DFT results

Within DFT (LDA), trigonal selenium (P3₁21) (+4.5% [112̄0] uniaxial strain) (remark: doubtful: it relaxed to a cell whose proportions differ from the given one's by over 8%; without LO-TO splitting) is found to have a top optical phonon of 204 cm-1. Measurements on unstrained Se (P3221) find a highest zone-centre phonon of 237 cm⁻¹ (Raman-active A1 mode). carbon monoxide (CO) (P2₁3) was studied in rVV10 (remark: without LO-TO splitting), where its top optical phonon equals 2107 cm-1. Experiment gives it a highest zone-centre phonon of 2139 cm⁻¹ (Raman scattering). InAlNSb (P3m1) was studied in DFT-PBEsol (remark: without LO-TO splitting), where its top optical phonon equals 653 cm-1. ordered CuSn₀.₅Ge₀.₅Te₂ (I4̄2m) was studied in DFT-r2SCAN (remark: without LO-TO splitting), where its top optical phonon equals 176 cm-1.